Calculated properties

tetragonal C₄H₆AgN₃ (space group I4̄2d) | HSE06 | calculated VBM–CBM gap: 4.27 eV
monoclinic In₂SSe (space group Cm), ε_[010] = -1%, uniaxial | DD-r2SCANH | calculated VBM–CBM gap: 2.01 eV
NiAs-type ScTe (space group P63/mmc), +3% uniaxial strain along [11-20], other dimensions held | PBEsol | calculated VBM–CBM gap: 0.00 eV
orthorhombic Cs₂HfO₃ (space group Cmcm) | LDA | calculated VBM–CBM gap: 3.79 eV
tetragonal AgAuPd₄Sn₂ (space group P4/nmm), 2/2 superlattice | PBEsol | calculated VBM–CBM gap: 0.00 eV
cubic GeO₅Sr₃ (space group Pa3̄) | PBEsol | calculated VBM–CBM gap: 3.54 eV
monoclinic HfMo₄O₁₆Zr (space group C2) | r2SCAN | calculated VBM–CBM gap: 3.29 eV
cubic zirconium nitride, ε_[001] = -1.2%, uniaxial | revTPSS | calculated VBM–CBM gap: 0.00 eV [lab value: unstrained ZrN (Fm-3m): band gap 0 eV (a metal, no gap)]